compound, symmetry, case, functional, remark, atomic volume [Å³/atom], measured
SnFeMgLaO6, Pc, -, r2SCAN+U, -, 11.8, -
PdRu3, P63/mmc, -, DFT-r2SCAN, -, 13.8, -
Na2YCO3F3, Pbca, -, DFT-r2SCAN, -, 12.0, -
CoNi5, P-62m, -, DFT-r2SCAN, -, 10.5, -
SnTiCa2Si2O10, P-1, -, DFT-r2SCAN, -, 11.9, -
Cd3HgS2Se2, R3m, -, HISS, -, 21.5, -
Au7Cr, Fm-3m, -, DFT-r2SCAN, -, 17.3, -
Ga2PdMgBa, Imm2, -, DFT-r2SCAN, -, 22.9, -
In3Ga2AsSb4, R3m, -, DFT-PBEsol, -, 30.9, -
Nb2La3Ge2, Pbcm, -, DFT-r2SCAN, -, 25.8, -
ZnCuPtSr, R3m, -, vdW-DF3-opt1, -, 20.7, -
Al3PdY3Si2, P-62m, -, DFT-HSE06, -, 19.3, -
Ag3Sc2, I4/mmm, at a pressure of 2.5 GPa, DFT-HSE06, -, 18.9, -
IrY4Si3, Pmm2, -, DFT-r2SCAN, -, 21.9, -
Co2RbSe2, I4/mmm, -, MS-PBEl, doubtful: it relaxed to a cell whose proportions differ from the given one's by over 8%, 22.7, -
ruthenium dioxide, P42/mnm, -, HSE12s, -, 10.1, volume = 10.45 Å³/atom (diffraction)
TiLa2CaO6, C2/m, -, MACE-MPA-0+D3(BJ) (machine-learned potential), -, 13.5, -
Pd3Cu3C2, R32, -, PET-OMat-S (machine-learned potential), -, 12.6, -
AlGaSe2, P-6m2, -, PBEsol+D3(BJ), -, 23.3, -
Al3In3P2As4, P3m1, (0001) plane strained biaxially by -0.75%, DFT-PBEsol, -, 24.3, -
Mn4Ni15Ge, P4/mmm, -, DFT-r2SCAN, -, 11.2, -
TlInBr3, R3, -, DFT-r2SCAN, -, 36.6, -
AcP3O9, C2221, -, DFT-r2SCAN, -, 14.8, -
Ni3AgSb2Bi, Cm, uniaxial [001] strain of +1.5%, DFT-PBEsol, -, 17.8, -
barium cyanamide, R-3m, (0001) plane strained biaxially by +1%, SCAN+rVV10, -, 20.3, -
Al7Gd8SiO24, P-1, -, DFT-r2SCAN, -, 10.3, -
ScTiPt, P-62m, -, SevenNet-l3i5 (machine-learned potential), -, 18.9, -
In5Au2La4, P2/m, -, DFT-r2SCAN, -, 28.1, -
SmCsGeSe4, P212121, -, r2SCAN-L, -, 32.0, "volume = 31.04 Å³/atom (298 K, diffraction)"
Sc2LaSi4, Immm, (001) plane strained biaxially by -0.5%, MACE-MPA-0 (machine-learned potential), -, 19.4, -
Fe5Zr3P4, Pm, -, DFT-r2SCAN, -, 13.7, -
Cu2TeS, P-4m2, -, r2SCAN+rVV10, -, 20.4, -